rVV10 run on VMoO5 [P4/n] finished: spin moment of vanadium = 0.52 Bohr magnetons [experiment: ordered moment = 0.41 μB (for V, 2 K, neutron powder diffraction)]